DFT results

Calculations on Rb3U3Ge2O13 (space group P-62c, #190) with r2SCAN+U yield a mean atomic volume of 16.9 A^3/atom. In experiments on Rb3U3Ge2O13 (P-62c), the volume is 16.68 Å³/atom (293 K, diffraction).
Calculations on Cs2AgNbTe4 (space group Fddd, #70) with r2SCAN+rVV10 yield a mean atomic volume of 40.1 A^3/atom.
With SOGGA, we obtain for W2Pd3Pt3 (space group C222) a mean atomic volume of 14.6 A^3/atom.
With r²SCAN, we obtain for La4IrO7 (space group C2/m, #12) a mean atomic volume of 15.5 A^3/atom.